Calculated properties

Within r2SCAN, H4 Sc1 Ti1 in #123 is found to have a calculated E_gap of 0.00 eV. Within r2SCAN, VFe2Pd6 in Fmmm is found to have a calculated E_gap of 0.00 eV. Within HSE06, FeSi-type RuSi in P213 is found to have a calculated E_gap of 0.74 eV. Measurements on it find a band gap of 0.26 eV (electrical transport). In1 La1 Te2 in #38 was studied in HSE06, where its calculated E_gap equals 0.45 eV.